Computed values

formula, symmetry, method, formation energy [eV atom⁻¹], expt.
cubic ZrFeS, "F-43m, cubic", DFT (r2SCAN), -0.51, -
CaBe2Zn2P3, R-3m, DFT (r2SCAN), -0.45, -
tetragonal MoCr2O9, "P4/mmm, tetragonal", DFT (LDA), -1.78, -
Ga4Al4N4As3P, R3m, MACE-MPA-0 (machine-learned potential), -0.36, -
tetragonal SnPbSr4Ba2O2, "P-4m2, tetragonal", SevenNet-0+D3(BJ) (machine-learned potential), -1.56, -
tetragonal AuRbH2, "I4/mcm, tetragonal", DFT (r2SCAN), -0.31, -
tetragonal potassium tetrafluoroaluminate (KAlF4), "I41/a, tetragonal", DFT-PBE, -3.33, -
Na4WO5, I4, DFT (r2SCAN), -2.15, -
brucite magnesium hydroxide, -, r2SCAN+rVV10, -1.91, "formation enthalpy = -924.2 kJ/mol (298 K, crystalline)"
trigonal LiC6I, "P3, trigonal", DFT (r2SCAN), -0.32, -
trigonal AlCuPt, "P3m1, trigonal", AM05, -0.34, -
cubic In3Sr, "Pm-3m, cubic", DFT (r2SCAN), -0.39, -
cubic BiLaBa2O6, "Fm-3m, cubic", DFT (r2SCAN), -2.57, -
tetragonal RuKS2, "I-42d, tetragonal", DFT (r2SCAN), -0.74, -
monoclinic FeMn3B4, "Pm, monoclinic", DFT (r2SCAN), -0.42, -
Nb5Si3B, P63/mcm, DFT (r2SCAN), -0.75, -
orthorhombic HgBaK2Sb2, "Pmc21, orthorhombic", r2SCAN+rVV10, -0.75, -
ThRu, Cmcm, r2SCAN+rVV10, -0.52, "formation enthalpy = -0.6312 eV/atom (orthorhombic, 298 K)"
cubic SnAu2Ag, "F-43m, cubic", DFT-PBE, -0.02, -
monoclinic FeLiP2S6, "C2, monoclinic", r2SCAN+rVV10, -0.57, -
triclinic Pt2HgI6, "P-1, triclinic", r2SCAN+rVV10, -0.17, -
CdTcI2Cl4, P-1, HSE06+D3, -0.78, -
tetragonal Sn2CaSrO6, "I-42m, tetragonal", SevenNet-l3i5 (machine-learned potential), -2.19, -
Li5CrMn3As4, Cm, DFT (r2SCAN), -0.64, -
Rb4Br3F, Pm-3m, DFT-PBE, -1.96, -
triclinic SnZrK2Te5, "P-1, triclinic", r2SCAN+rVV10, -0.84, -
hexagonal Mo3Cs2Te3, "P-6m2, hexagonal", DFT-PBEsol, -0.50, -
monoclinic CrFeCs2S4, "C2/m, monoclinic", r2SCAN+rVV10, -1.14, -
orthorhombic Ir2Rh3Ba2B4, "Fmmm, orthorhombic", DFT (r2SCAN), -0.56, -
ZrTiC, R3m, MACE-MPA-0 (machine-learned potential), -0.61, -
orthorhombic potassium niobate (KNbO3), "Ima2, orthorhombic", DFT (r2SCAN), -2.72, "KNbO3 (orthorhombic perovskite, Amm2): formation enthalpy = -1336 kJ/mol (powder, 298 K, oxide melt solution calorimetry with thermochemical cycle)"
monoclinic Co2YLaO6, "Cm, monoclinic", r2SCAN+U, -2.52, -